As measured, CuFeO2 (delafossite, R-3m, hexagonal axes, 12 atoms per cell, X-ray diffraction) is found to have a conventional cell volume of 135.1 Å³.
As measured, Al2Cu (θ (tetragonal), I4/mcm, 12 atoms per cell, precipitate in Al alloy matrix) is found to have a conventional cell volume of 179.4 Å³.
GeTe (R3m, hexagonal axes, 6 atoms per cell, powder XRD) was studied experimentally, and its conventional cell volume equals 160 Å³.
As measured, FeSn (B35, P6/mmm, Z = 3) is found to have a conventional cell volume of 108.4 Å³.